Calculated properties

Ga2AgTi [P4/mmm], with the lattice vectors of ZrAgGa2 by PBEsol+DMFT => electronic heat capacity coefficient 5.628 mJ/(mol K²)
PdTa [Pmma] by PBEsol+DMFT => electronic heat capacity coefficient 4.672 mJ/(mol K²)
vanadium ditelluride (VTe2) [R3m], 2D form, number of layers: 1 by PBEsol+DMFT => electronic heat capacity coefficient 22.458 mJ/(mol K²)
Cr2WTi [Fm-3m] by PBEsol+DMFT => electronic heat capacity coefficient 13.332 mJ/(mol K²)
lutetium nickelate (LuNiO3) [Pnma], shear strain of +6.75% between the [010] and [100] directions by PBEsol+DMFT => electronic heat capacity coefficient 13.800 mJ/(mol K²)
PdNb2 [Fmmm], (100)-plane biaxial strain: -0.5% by PBEsol+DMFT => electronic heat capacity coefficient 5.223 mJ/(mol K²)
hcp rhodium (Rh), under 12 GPa by PBEsol+DMFT => electronic heat capacity coefficient 4.338 mJ/(mol K²) [measured: Rh (Fm-3m) at ambient pressure: Sommerfeld coefficient 4.65 mJ/(mol K²) (from 1.8 to 4.2 K, from the heat capacity)]
InV2 [I4/mmm] by PBEsol+DMFT => electronic heat capacity coefficient 7.008 mJ/(mol K²)